C6H22Br4N2Sn (space group P-1, #2), under 4 GPa pressure / r2SCAN+D3(BJ) (remark: without LO-TO splitting) / highest phonon wavenumber at q = 0 (without LO–TO splitting): 3238 cm⁻¹
ordered Sr1.5Ca0.5Ge (space group Ibam, #72) / r²SCAN (remark: without LO-TO splitting) / highest phonon wavenumber at q = 0 (without LO–TO splitting): 230 cm⁻¹
LiLa2NbO6 (space group P21/c), -0.5% biaxial strain in the (001) plane / GGA-PBEsol (remark: without LO-TO splitting) / highest phonon wavenumber at q = 0 (without LO–TO splitting): 708 cm⁻¹
Ge(SO3)2 (space group P2_1/c, #14) / r²SCAN (remark: without LO-TO splitting) / highest phonon wavenumber at q = 0 (without LO–TO splitting): 1003 cm⁻¹
Zn3HgSe2Te2 (space group Amm2) / PET-OMat-S (machine-learned potential) (remark: without LO-TO splitting) / highest phonon wavenumber at q = 0 (without LO–TO splitting): 180 cm⁻¹
GaAlNP (space group P3m1, #156) / GGA-PBEsol (remark: without LO-TO splitting) / highest phonon wavenumber at q = 0 (without LO–TO splitting): 704 cm⁻¹
Au4SiP (space group R-3m, #166) / PET-OMat-S (machine-learned potential) (remark: without LO-TO splitting) / highest phonon wavenumber at q = 0 (without LO–TO splitting): 252 cm⁻¹
LiN3 (space group R-3m, #166) / PET-OMat-S (machine-learned potential) (remark: without LO-TO splitting) / highest phonon wavenumber at q = 0 (without LO–TO splitting): 2266 cm⁻¹ [lab value: LiN3 (C2/m): highest zone-centre phonon 2092 cm⁻¹ (infrared-active asymmetric azide stretch)]
ZnIn2SnN4 (space group I-4, #82), with the lattice vectors of ZnGa2SnN4 / MACE-MPA-0+D3(BJ) (machine-learned potential) (remark: without LO-TO splitting) / highest phonon wavenumber at q = 0 (without LO–TO splitting): 715 cm⁻¹
Co5Ru4 (space group I4/mmm, #139) / PET-OMat-S (machine-learned potential) (remark: without LO-TO splitting) / highest phonon wavenumber at q = 0 (without LO–TO splitting): 245 cm⁻¹
ordered Mg0.5Hg0.5S (space group R-3m, #166), biaxially strained by +1% in the (0001) plane / r²SCAN (remark: without LO-TO splitting) / highest phonon wavenumber at q = 0 (without LO–TO splitting): 387 cm⁻¹
AlCr4S8 (space group F-43m, #216) / r²SCAN (remark: without LO-TO splitting) / highest phonon wavenumber at q = 0 (without LO–TO splitting): 420 cm⁻¹